Simulation summary

HSEsol run on rhombohedral GeTe finished: atomic volume = 26.5 Å³/atom [lab value: GeTe (Fm-3m): volume = 26.81 Å³/atom (diffraction)]
optB86b-vdW run on fcc Ir [Fm-3m], -1.5% biaxial strain in the (001) plane finished: N(E) within ~0.2 eV of E_F = 0.914 states/eV per atom, mean magnitude of the group velocity on the Fermi surface = 7.926 10⁵ m/s, polarization-averaged intraband plasma energy = 10.71 eV, in-plane Drude plasma frequency = 10.63 eV, bare c-axis plasma frequency ω_p,c = 10.86 eV, (ρλ)_avg over directions = 3.655 10⁻¹⁶ Ω m² [lab value: Ir (Fm-3m): product of resistivity and mean free path = 3.8 10⁻¹⁶ Ω m² (film, 295 K, by Fuchs' model, Fuchs-Sondheimer fit of resistivity against thickness)]
PET-OMat-S (machine-learned potential) run on rhombohedral Al4C3, biaxially strained by -2.4% in the (0001) plane, cell otherwise fixed (remark: without LO-TO splitting) finished: highest-frequency Γ mode without LO–TO splitting = 837 cm^-1 [lab value: unstrained Al4C3 (R-3m): highest zone-centre phonon = 864.4 cm⁻¹ (powder, Raman)]
PBE+D3(BJ) run on In3Ga3Se4Te2 [Cm, No. 8], freestanding sheet, 1L finished: cleaving energy = 0.31 J m-2
PBEsol run on bcc Fe [Im-3m, No. 229], (111) facet, 4.8 Å thin film (remark: doubtful) finished: mean nearest-neighbour distance = 2.357 Å, shortest interatomic distance = 2.317 Å
r²SCAN+rVV10 run on Ra3Ba5Pb4 [Pm, No. 6] finished: shear modulus = 11 GPa, Young's modulus E = 27 GPa
MACE-MPA-0 (machine-learned potential) run on Ta3Ir3Ge2Si [P-6, No. 174] finished: B_0 = 243 GPa
r2SCAN run on KO3Br [R3m, No. 160], +1.2% equibiaxial strain in (0001) finished: cell parameter a = 6.027 Å, crystallographic density D_x = 3.272 g/cm^3, mean nearest-neighbour distance = 1.919 Å, shortest K nearest-neighbour distance = 2.899 Å, distance from K to its farthest first-shell neighbor = 3.072 Å, strain along the (0001) plane normal = -1.383 % [lab value: unstrained KO3Br (R3m): a = 6.01, c = 8.162 Å (295 K, powder X-ray diffraction); unstrained KO3Br (hexagonal, R3m): density = 3.27 g/cm³ (298 K)]
r²SCAN+U run on MnTaO3F [Pc, No. 7] finished: atomic volume = 12.1 Å³/atom
r²SCAN+rVV10 run on HfSeS [I4/m, No. 87] finished: net spin moment = 0.00 μ_B/atom
optB88-vdW run on HfZrS2Te2 [Pm], sheet, 1 layer finished: cleaving energy = 0.37 J m-2
r²SCAN+rVV10 run on antifluorite Rb2S [Fm-3m] finished: crystallographic density D_x = 2.95 g/cm^3, E_hull (compound itself excluded from the hull) = -423 meV per atom, cohesive energy per atom = 2.81 eV/atom [lab value: density = 2.91 g/cm³ (293 K), cohesive energy = 189 kcal/mol (antifluorite)]
r²SCAN+rVV10 run on Rb2BiPaO6 [Fm-3m, No. 225] finished: E_f = -2.39 eV/atom
LDA run on magnesite (MgCO3) [R-3c, No. 167], +1.6% equibiaxial strain in (10-10) finished: strain energy per atom = 3.268 meV per atom, average of the two in-plane principal stresses (tension taken as positive) = 3.487 GPa
r²SCAN+rVV10 run on Lu2TaReN6 [Pc, No. 7] finished: E_f = -1.22 eV/atom
r2SCAN run on Li2MoTcO6 [R3, No. 146] finished: crystallographic density D_x = 5.03 g/cm^3, cohesive energy per atom = 5.26 eV/atom
PBEsol run on GaBP2 [P3m1, No. 156], -1% equibiaxial strain in (0001) finished: strain along the (0001) plane normal = 0.276 %
PBE run on corundum-type In2O3 [R-3c] (remark: doubtful) finished: total (electronic + ionic) dielectric constant = 13.7
r2SCAN run on PdAu [R-3m, No. 166] finished: ħω_p (r²SCAN) = 5.97 eV, ρ(300 K) for 8 nm × 8 nm wire from r2SCAN = 12.0 micro-ohm cm, ρ_ph(77 K) from Ziman's formula with r2SCAN = 0.72 micro-ohm cm, temperature coefficient of the phonon-limited resistivity at 300 K in r2SCAN = 0.35 % per K, τ_Drude (300 K, r2SCAN) = 35.4 fs, resistivity anisotropy ρ_max/ρ_min = 1.22
r²SCAN+rVV10 run on Cs6PtSeI2 [P4mm, No. 99] finished: crystallographic density D_x = 4.70 g/cm^3, E_hull (compound itself excluded from the hull) = 79 meV per atom, cohesive energy per atom = 2.71 eV/atom
r²SCAN+rVV10 run on BiIrS3 [Pnma] finished: crystallographic density D_x = 8.26 g/cm^3, cohesive energy per atom = 4.37 eV/atom
r2SCAN run on Tl2CuBeF6 [P-1] finished: atomic volume = 15.7 Å³/atom
PBEsol run on wurtzite BP [P6_3mc, No. 186] (remark: without LO-TO splitting) finished: highest-frequency Γ mode without LO–TO splitting = 808 cm^-1 [lab value: BP (zinc blende, F-43m): highest zone-centre phonon = 794 cm⁻¹ (300 K, Raman scattering)]
PBEsol run on hexagonal LiO [P6_3/mmc, No. 194], pressure: 3 GPa (remark: without LO-TO splitting) finished: highest-frequency Γ mode without LO–TO splitting = 835 cm^-1 [lab value: LiO (P63/mmc) at ambient pressure: highest zone-centre phonon = 790 cm⁻¹ (powder, Raman)]
r²SCAN+rVV10 run on Mg6BiSb3 [P3m1, No. 156] finished: net spin moment = 0.00 μ_B/atom
PET-MAD-S 1.6+D3(BJ) (machine-learned potential) run on W3S5Te [Cm, No. 8], freestanding sheet, 1L finished: cleaving energy = 0.45 J m-2
r2SCAN run on SrCrO2 [I-42d, No. 122] finished: calculated minimum direct energy gap = 1.11 eV
r²SCAN+rVV10 run on Be4Si2O7(OH)2 [Cmc21] finished: E_f = -2.71 eV/atom
PBE run on Ba2BiNbO6 [Cmc2_1, No. 36] finished: net spin moment = 0.00 μ_B/atom
vdW-DF-cx run on ThNCl [P4/nmm, No. 129] finished: crystallographic density D_x = 8.22 g/cm^3, E_hull (compound itself excluded from the hull) = -296 meV per atom
r²SCAN+rVV10 run on Ba2SrSnN [R-3m, No. 166] finished: E_f = -0.79 eV/atom
r2SCAN run on MnCo2 [Cmmm] finished: calculated band gap = 0.00 eV